Formula & Space group & Case & Functional & Remark & Result & measured \\
\hline
tetragonal Ca$_2$ZnN$_2$ & I4/mmm & - & HSE06+SOC & - & σ$_a$/τ (undoped, 900 K) 0.00098 ×10¹⁸ per Ω m s; intrinsic electrical conductivity in the c direction divided by the relaxation time at 900 K 7.9e-05 ×10¹⁸ per Ω m s & - \\
tetragonal CaIrSi$_3$ & I4mm & - & r2SCAN & - & electron–phonon coupling constant λ 0.62; share of the total EPC constant due to the three lowest-frequency phonon branches 33 %; superconducting transition temperature 3.6 K; superconducting critical temperature T$_c$ (anisotropic calculation) 3.9 K; critical temperature T$_c$ estimated with McMillan's equation 4.1 K; critical temperature T$_c$ estimated with the Allen–Dynes equation 4.2 K & electron–phonon coupling constant 0.56 (noncentrosymmetric tetragonal, CeIrSi3 structure type, single crystal, by McMillan's formula, specific heat with McMillan inversion), superconducting temperature 3.6 K (from the specific heat's onset, on a multiphase polycrystal) \\
Zr4WC5 & R-3m & - & r2SCAN & metallic, and in good metals electrons carry most of the heat & ratio of bulk to shear moduli (K/G) 1.40; longitudinal wave velocity 7.88 km/s; transverse elastic wave velocity v$_t$ 4.77 km/s; average sound speed v$_{avg}$ 5.27 km/s; Θ$_D$ 678 K; minimal lattice thermal conductivity (k$_{min}$) 1.8 W m⁻¹ K⁻¹ & - \\
monoclinic K$_3$Tl$_2$AgBr$_6$ & C2/m & - & r²SCAN+rVV10 & - & electric field gradient (EFG) V$_{zz}$ at thallium nuclei 2.88 ×10²¹ V/m²; EFG asymmetry parameter η at the Tl site 0.20; electric field gradient (EFG) V$_{zz}$ at silver nuclei -1.07 ×10²¹ V/m²; EFG asymmetry parameter η at the Ag site 0.04 & - \\
(NH4)2VOF4 & Pna21 & - & HSE06 & - & high-frequency dielectric constant ε$_∞$ 2.37; index of refraction 1.54; birefringence magnitude 0.030; normal-incidence reflectance below the band gap 0.045; electronic part of the polarisability (α$_{el}$) 9.45 Å³ per formula unit & - \\
orthorhombic CoNi$_3$Ir$_2$ & Fddd & - & r2SCAN & - & resistivity–mean free path product along the worst axis 13.8 ×10⁻¹⁶ Ω m²; current spin polarization -13 % & - \\
film of Fm$\bar{3}$m Ag(111) on Cmcm Ta$_3$N$_5$(001) & - & - & r²SCAN+rVV10 & - & minimum distance across the interface d$_{min}$ 2.25 Å; interface dipole Δ 0.667 eV & - \\
CaTiO3/LaAl0.75Lu0.25O3 on SrTiO3(001) & - & - & a dielectric-dependent hybrid+SOC & this method failed a lab check: barrier for electrons & ΔE$_c$ (LaAl$_{0.75}$Lu$_{0.25}$O$_3$ relative to CaTiO$_3$) 2.349 eV & - \\
cubic FeCo$_2$Ga & Fm$\bar{3}$m & (001)-plane biaxial strain: +0.8% & HSE06 & - & lowest zone-center optical phonon frequency (negative if imaginary) 186.0 1/cm & - \\
tetragonal BaFe$_2$C$_2$ & I4/mmm & +3% biaxial strain in (001), no Poisson relaxation & MACE-MPA-0 (machine-learned potential) & - & lowest zone-center optical phonon frequency (negative if imaginary) 48.68 1/cm & - \\
1T-SnSe$_2$ & - & - & LDA & - & lowest zone-center optical phonon frequency (negative if imaginary) 127.4 1/cm & - \\
trigonal Ta$_2$WPtSe$_8$ & P3m1 & - & r²SCAN+rVV10 & - & electronic density of states near the Fermi level (within about 0.4 eV) 0.503 states/eV per atom & - \\
hexagonal SnNb$_3$Se$_6$ & P6$_3$22 & - & r2SCAN & - & formation energy -0.93 eV/atom & - \\
tetragonal Pd$_3$CuBe$_2$ & P4/mmm & - & r2SCAN & - & 4d orbital population per Pd atom (occupied states) 9.3; DOS-weighted average of E − E$_F$ over occupied Pd 4d states -3.70 eV; 3d orbital population per Cu atom (occupied states) 9.8; DOS-weighted average of E − E$_F$ over occupied Cu 3d states -2.31 eV & - \\
orthorhombic Cs$_2$Pd$_3$ThS$_6$ & Fmmm & - & r²SCAN+rVV10 & - & nearest-neighbour Pd–S distance 2.35 Å; nearest-neighbour Th–S distance 2.80 Å; nearest-neighbour Cs–S distance 3.41 Å & - \\
V2Se3 & P21/m & - & r2SCAN & - & D(E$_F$) 0.036 per eV per atom & - \\
cubic Sc$_2$RuAu & Fm$\bar{3}$m & - & r2SCAN & - & plasma frequency 5.86 eV; RMS Fermi velocity 6.61 ×10⁵ m/s; ρλ 9.81 ×10⁻¹⁶ Ω m² & - \\
rhombohedral Y$_2$Rh$_3$Cu & R$\bar{3}$m & - & r2SCAN & metallic, and in good metals electrons carry most of the heat & κ$_e$ (Wiedemann–Franz, 300 K) 25 W m⁻¹ K⁻¹; ratio of bulk to shear moduli (K/G) 2.99; longitudinal wave velocity 4.92 km/s; transverse elastic wave velocity v$_t$ 2.37 km/s; average sound speed v$_{avg}$ 2.66 km/s; Θ$_D$ 307 K; minimal lattice thermal conductivity (k$_{min}$) 0.81 W m⁻¹ K⁻¹ & - \\
Mg2TiO4 & Imma & -2.4% biaxial strain in the (010) plane & HSE06 & - & calculated band gap 5.10 eV & - \\
monoclinic PdSO$_4$ & C2/c & V$_{\mathrm{Pd}}$ defect, at the allowed chemical potentials that minimize its formation energy & r²SCAN with HSE06 band edges & further charges may be stable & formation energy E$_f$ of the defect with charge -1 for a Fermi level at the top of the valence band 2.92 eV; formation energy E$_f$ of the defect with charge -2 for a Fermi level at the top of the valence band 5.06 eV & - \\
YCo2NiB & P4/mmm & - & r2SCAN & - & electric field gradient (EFG) V$_{zz}$ at yttrium nuclei 1.93 ×10²¹ V/m²; EFG asymmetry parameter η at the Y site 0.29; electric field gradient (EFG) V$_{zz}$ at cobalt nuclei -2.07 ×10²¹ V/m²; EFG asymmetry parameter η at the Co site 0.96; magnitude of the Co quadrupole coupling constant 21.0 MHz; Co NQR frequency ν$_{NQR}$ (highest line) 4.05 MHz & - \\
monoclinic Pa$_2$BrCl$_8$ & C2/m & - & r²SCAN+rVV10 & - & energy above the ground-state hull 93 meV/atom; cohesive energy E$_c$ 4.40 eV/atom; calculated density 3.64 g/cm³; formation energy with SOC -2.072 eV/atom & - \\
monoclinic Na(CH$_4$ON$_2$)Cl·H$_2$O & C2 & - & r2SCAN & signs depend on the cell's orientation & second-harmonic generation coefficient d23 -0.35 pm/V; second-harmonic generation coefficient d14 -0.27 pm/V; second-harmonic generation coefficient d16 0.26 pm/V; second-harmonic generation coefficient d22 -0.20 pm/V & - \\
bilayer with HfS$_3$ on top of WSi$_2$N$_4$ & - & - & r²SCAN+rVV10 with HSE06 band edges & - & ΔE$_c$ (HfS$_3$ relative to WSi$_2$N$_4$) -1.661 eV & - \\
monoclinic C$_{16}$H$_{14}$K$_2$N$_6$O$_5$ & C2 & - & r²SCAN+rVV10 & - & electric field gradient (EFG) V$_{zz}$ at potassium nuclei 1.90 ×10²¹ V/m²; EFG asymmetry parameter η at the K site 0.84; magnitude of the K quadrupole coupling constant 2.77 MHz; K NQR frequency ν$_{NQR}$ (highest line) 1.54 MHz & - \\
monoclinic MgHf$_5$N$_6$ & C2/m & - & r2SCAN & - & plasma frequency 5.94 eV; RMS Fermi velocity 8.16 ×10⁵ m/s; ρλ 11.9 ×10⁻¹⁶ Ω m²; smallest intraband plasma frequency 4.93 eV; max. plasma freq. 6.67 eV; resistivity scaling figure of merit ρλ for the best axis 9.71 ×10⁻¹⁶ Ω m² & - \\
monoclinic SnCl$_2$ & C2/m & (100)-plane biaxial strain: +2.4% & rVV10 & - & strain energy per atom 2.387 meV/atom; average in-plane stress (σ$_{xx}$ + σ$_{yy}$)/2 (tensile > 0) 0.592 GPa & - \\
Cs₂As₂TeSSe₄ & P1, triclinic & - & HSE06 & doubtful: it relaxed to a cell whose proportions differ from the given one's by over 8% & formation energy -0.47 eV/atom & - \\
monoclinic PbNi(SO$_4$)$_2$ & C2/m & - & r²SCAN+U & - & m$_e$* 7.10 m0 & - \\
triclinic C$_6$H$_{12}$O$_2$ & P$\bar{1}$ & Cl$_{\mathrm{O}}$ defect, 2i site at (0.37, 0.2, 0.49) & r²SCAN+rVV10 with HSE06 band edges & - & E$_{ZPL}$ (electron capture, initial charge +1) 4.32 eV; reorganisation energy λ for electron capture by a centre of charge +1 0.79 eV; mean phonon energy ħω for electron capture at q = +1 115 meV; classical activation energy for non-radiative electron capture by a centre of charge +1 3.97 eV; luminescence band maximum for radiative capture of an electron by the defect with charge +1 3.53 eV; emission linewidth at 300 K for electron capture by the +1 charge state 0.72 eV & - \\
scheelite-type RbIO$_4$ & - & Li$_{\mathrm{i}}$ defect, μ$_i$ fixed by the host's decomposition phases & r²SCAN with HSE06 band edges & further charges may be stable & formation energy E$_f$ of the defect with charge +1 for a Fermi level at the top of the valence band -2.03 eV; formation energy E$_f$ of the defect with charge -1 for a Fermi level at the top of the valence band 6.20 eV & - \\
rhombohedral BaNi$_2$(AsO$_4$)$_2$ & R$\bar{3}$ & - & r²SCAN+U & - & spacing between the uppermost valence band and the next one of like spin 0.04 eV & - \\